{"formula": "NiFe2ZnN", "sg": "P4/mmm", "xc": "r2SCAN+SOC", "magnetic moment [μB per atom]": 1.01}
{"formula": "AuCu18Sr17P18", "sg": "C2, #5", "xc": "DFT (r2SCAN)", "magnetic moment [μB per atom]": 0.00}
{"formula": "CrV15", "sg": "Cmmm, #65", "xc": "DFT (r2SCAN)", "magnetic moment [μB per atom]": 0.00}
{"formula": "Mn8Co10NiPd", "sg": "I4/mmm", "xc": "DFT-PBEsol", "magnetic moment [μB per atom]": 1.70}
{"formula": "CrCl2F", "sg": "Immm, #71", "xc": "r2SCAN+U+rVV10", "magnetic moment [μB per atom]": 0.00}
{"formula": "Mn2C", "sg": "I4/mcm, #140", "case": "on the lattice of Mn2B", "xc": "rSCAN", "magnetic moment [μB per atom]": 1.29}
{"formula": "Ta10K9O30", "sg": "P-1, #2", "xc": "DFT (r2SCAN)", "magnetic moment [μB per atom]": 0.02}
{"formula": "CoCu2Sr2O2Se2", "sg": "I4/mmm, #139", "xc": "DFT (r2SCAN)", "magnetic moment [μB per atom]": 0.00}
{"formula": "Tm3As2S3", "sg": "Amm2, #38", "xc": "r2SCAN+rVV10", "remark": "4f moments left out", "magnetic moment [μB per atom]": 0.00}
{"formula": "ilmenite-type nickel titanate", "experiment": "saturation moment per atom = 0.446 μB (in a saturating field, 1.5 K, pulsed-field magnetisation)", "xc": "BEEF-vdW", "remark": "in its own antiferromagnetic order", "magnetic moment [μB per atom]": 0.00}
{"formula": "Al2Ag5Mg", "sg": "I4/mmm, #139", "xc": "DFT (r2SCAN)", "magnetic moment [μB per atom]": 0.00}
{"formula": "CrInPbCl6", "sg": "P312, #149", "xc": "r2SCAN+U+rVV10", "magnetic moment [μB per atom]": 0.00}
{"formula": "ordered Na1.5Li0.5PuO3", "sg": "C2/m, #12", "xc": "r2SCAN+U", "magnetic moment [μB per atom]": 0.00}
{"formula": "Ba2BeNpSe5", "sg": "Cmc21", "xc": "r2SCAN+rVV10", "magnetic moment [μB per atom]": 0.00}
{"formula": "Ba8Rh3Au2", "sg": "C2/m", "xc": "DFT (r2SCAN)", "magnetic moment [μB per atom]": 0.05}
{"formula": "MnSrGe", "sg": "P4/nmm, #129", "xc": "DFT (r2SCAN)", "magnetic moment [μB per atom]": 0.00}
{"formula": "GaFe6", "sg": "R-3m, #166", "xc": "DFT (r2SCAN)", "magnetic moment [μB per atom]": 2.17}
{"formula": "Zn2Pd6Fe", "sg": "P4_2/mnm, #136", "xc": "DFT (r2SCAN)", "magnetic moment [μB per atom]": 0.47}
{"formula": "CuFeSc2O5", "sg": "P-6m2", "xc": "r2SCAN+U+rVV10", "magnetic moment [μB per atom]": 0.00}
{"formula": "CdTi2", "sg": "P6_3/mmc, #194", "xc": "MS1", "magnetic moment [μB per atom]": 0.71}
{"formula": "CoFe7Ta3Zr", "sg": "P3m1, #156", "xc": "DFT (r2SCAN)", "magnetic moment [μB per atom]": 1.37}
{"formula": "In5CoCe", "sg": "P4/mmm, #123", "xc": "r2SCAN+rVV10", "remark": "in its own antiferromagnetic order", "magnetic moment [μB per atom]": 0.00}
{"formula": "OsNaKBr6", "sg": "P-31c, #163", "xc": "r2SCAN+rVV10", "magnetic moment [μB per atom]": 0.00}
{"formula": "HfTiCoSi2", "sg": "I-4m2", "xc": "PBEsol+SOC", "magnetic moment [μB per atom]": 0.21}
{"formula": "GaCoLa2C", "sg": "P4/mmm, #123", "xc": "DFT (r2SCAN)", "magnetic moment [μB per atom]": 0.00}
{"formula": "Ba3Ta3O10", "sg": "C2/m", "xc": "DFT (r2SCAN)", "magnetic moment [μB per atom]": 0.00}
{"formula": "ErMnGe", "sg": "Pnma", "xc": "DFT (r2SCAN)", "remark": "4f moments left out", "magnetic moment [μB per atom]": 0.00}
{"formula": "ScCu2LuS4", "sg": "P3m1, #156", "xc": "DFT (r2SCAN)", "magnetic moment [μB per atom]": 0.00}
{"formula": "NaPdUS3", "sg": "Cmcm", "xc": "DFT (r2SCAN)", "magnetic moment [μB per atom]": 0.00}
{"formula": "Ga2NiFe4", "sg": "R-3m, #166", "xc": "DFT (r2SCAN)", "magnetic moment [μB per atom]": 0.00}
{"formula": "Co5Ni2Pt2Ru", "sg": "P4mm, #99", "xc": "TM", "magnetic moment [μB per atom]": 1.19}
{"formula": "FeRbCsBr4", "sg": "P-1, #2", "xc": "r2SCAN+U+rVV10", "magnetic moment [μB per atom]": 0.00}